La₄Sr₂Sb₃O₂ (space group I4/mmm)
functional: r2SCAN+rVV10
states at the Fermi level: 0.25 per eV per atom

Ga₂RhLa₈ (space group C2/m)
functional: DFT-r2SCAN
electrons per atom (filled shells, La 5d): 2.2
band centre from the Fermi level (filled shells, La 5d): -1.34 eV
electrons per atom (filled shells, La 4f): 0.1
band centre from the Fermi level (filled shells, La 4f): -1.07 eV
electrons per atom (filled shells, Rh 4d): 8.3
band centre from the Fermi level (filled shells, Rh 4d): -2.59 eV

TaGaCa₂O₆ (space group C2/m)
functional: DFT-r2SCAN
electron effective mass: 0.89 electron masses

K2GaTiCl6 (space group P-1)
functional: DFT-HSE06
sizes of the largest moments within atomic spheres (Ti): 0.83 μB

GaCuMg₄ (space group I422), (110) biaxial strain, ε = +2.4%
functional: DFT-PBEsol
density of states within about 0.2 eV of the Fermi level: 0.360 states/eV per atom
mean in-plane stress, positive in tension: 2.411 GPa

GaCa₃As₃ (space group Cmce)
functional: r2SCAN+rVV10
electron density of states mass: 0.48 m_e
effective density of conduction states at 300 K: 8.3e+18 per cm³
distance to the next conduction band: 0.40 eV
hole mass: 0.63 m_e
hole density of states mass: 0.70 m_e
effective density of valence states at 300 K: 1.5e+19 per cm³

BiPd₉Nb₂ (space group P4/mmm)
functional: DFT-r2SCAN
wavelength (dip in reflectance): 480 nm
reflectance (dip in reflectance): 57 %

Sn₃Nb₂S₁₀ (space group C2/m), free-standing 2D crystal, 1-layer
functional: HISS
surface electron affinity: 5.6 eV

Ir₄CoY₂P₃ (space group P-4m2)
functional: DFT-r2SCAN
nearest neighbours (Ir–P): 2.27 Å
nearest neighbours (Co–Ir): 2.39 Å
nearest neighbours (Y–Ir): 3.07 Å

ZnRuZrSc (space group P4mm)
functional: DFT-r2SCAN
field gradient Vzz (Sc): -0.73 ×10²¹ V/m²
field gradient's asymmetry (Sc): 0.00
quadrupole coupling size (Sc): 3.88 MHz
highest NQR line (Sc): 0.830 MHz
field gradient Vzz (Zr): 0.89 ×10²¹ V/m²
field gradient's asymmetry (Zr): 0.00

L10 manganese aluminum, (100) surface plane, outermost layer a half-occupied layer of Mn, subsurface Al
functional: DFT-r2SCAN
tensile surface stress averaged over directions: 1.4 N/m

CaPd7Bi2 (space group I4/mmm)
functional: DFT-r2SCAN
absorption of a small sphere in water (400 to 700 nm): 17 μm²/μm³
absorption of a small sphere in water (700 to 1350 nm): 5.4 μm²/μm³

C₄H₁₀N₄S₂ (space group P2₁/c)
functional: r2SCAN+rVV10
volume: 11 Å³ per atom
measured: volume = 10.85 Å³/atom (123 K, diffraction)

ZnBiO₃ (space group R3), temp. 300 K
functional: DFT-r2SCAN
frequency below which heat is carried (50%): 36 cm-1
frequency below which heat is carried (90%): 137 cm-1

HgMgTe₂ (space group P-4m2)
functional: HSE06 + spin-orbit coupling
undoped conductivity over relaxation time (a, 600 K): 5.6e-05 ×10¹⁸ per Ω m s
undoped conductivity over relaxation time (a, 900 K): 0.0042 ×10¹⁸ per Ω m s
undoped conductivity over relaxation time (c, 600 K): 4.5e-05 ×10¹⁸ per Ω m s
undoped conductivity over relaxation time (c, 900 K): 0.0034 ×10¹⁸ per Ω m s

BaMn₂P₂O₈ (space group R-3)
functional: r2SCAN+U
rms displacement along one axis at 0 K (Ba): 0.040 Å
rms displacement along one axis at 0 K (Mn): 0.045 Å
rms displacement along one axis at 0 K (P): 0.040 Å
rms displacement along one axis at 0 K (O): 0.058 Å

thortveitite-type ytterbium pyrosilicate, temp. 600 K
functional: DFT-r2SCAN
median free path (heat carriers): 22 nm
median speed (heat carriers): 3.0 km/s
median lifetime (heat carriers): 5.7 ps

ZnPr₂Ge₄ (space group Pnma), wavelength: 633, thickness: 10
functional: PBEsol, from the optical spectrum
plasma energy of the free electrons: 3.05 eV

NiLiF₄ (space group C2/m)
functional: r2SCAN+U
electron density of states mass: 3.2 m_e
effective density of conduction states at 300 K: 1.5e+20 per cm³
distance to the next conduction band of its spin: 1.58 eV
hole mass: 4.7 m_e
hole density of states mass: 8.2 m_e
effective density of valence states at 300 K: 5.9e+20 per cm³

GaPt₅Mg₂ (space group Pbam)
functional: DFT-r2SCAN
quadrupole coupling size (Ga): 20.3 MHz
highest NQR line (Ga): 10.2 MHz

zirconium titanate (ZrTiO₄) (space group P2/c), holes in the valence band
functional: r2SCAN + spin-orbit coupling
Seebeck coefficient at 900 K (doping 1e+18 per cm³): 866 μV/K
Seebeck coefficient at 900 K (doping 1e+19 per cm³): 668 μV/K
Seebeck coefficient at 900 K (doping 1e+20 per cm³): 470 μV/K
Seebeck coefficient at 900 K (doping 1e+21 per cm³): 279 μV/K

AuInTe2 (space group I-42m)
functional: r2SCAN+rVV10
density: 7.06 g/cm³
energy above competing phases: 8 meV/atom
cohesive energy: 3.14 eV/atom

Cu₂LiO₃ (space group Pmmn)
functional: DFT-r2SCAN
wavelength (dip in reflectance): 650 nm
reflectance (dip in reflectance): 35 %

La₁₀Ge₄N₃ (space group I4/mmm)
functional: DFT-r2SCAN
interband ε2 (0.5 eV): 41
interband ε2 (0.75 eV): 30
interband ε2 (1 eV): 13
interband ε2 (1.25 eV): 8.4
interband ε2 (1.5 eV): 12
interband ε2 (2 eV): 14

niobium monoarsenide (NbAs) (space group I4₁md), dilute solid solution of nickel
functional: DFT-r2SCAN
remark: it replaces Nb
heat of solution at saturation: 2.17 eV
change of volume: -2.6 Å³ per solute atom

Zn₆CuRh₂ (space group C2/m)
functional: DFT-r2SCAN
absorption of a small sphere in water (400 to 700 nm): 19 μm²/μm³
absorption of a small sphere in water (700 to 1350 nm): 5.1 μm²/μm³

BL HfS₂
functional: r2SCAN+rVV10
remark: this method failed a lab check: work of separation
work of separation: 0.271 J/m²

VNbF₆ (space group Fm-3m)
functional: r2SCAN+U and HSE06
remark: has imaginary modes
highest polar longitudinal frequency: 654 cm-1

ZnK₄Sb₂ (space group R-3m), (11-20) surface plane, film 14.8 angstroms in thickness
functional: DFT-HSE06
surface ionization energy: 3.3 eV

AlCuAg (space group P2₁/m)
functional: vdW-DF-C09
density of states within about 0.2 eV of the Fermi level: 0.274 states/eV per atom

TiCr₂MnSe₆ (space group R3)
functional: DFT-r2SCAN
nearest neighbours (Ti–Se): 2.53 Å
nearest neighbours (Cr–Se): 2.54 Å
nearest neighbours (Mn–Se): 2.58 Å

MgWIr2 (space group Fm-3m)
functional: Meep, on r2SCAN
wire-grid extinction ratio at 365 nm: 43.8 dB
wire-grid transmittance at 365 nm: 63 %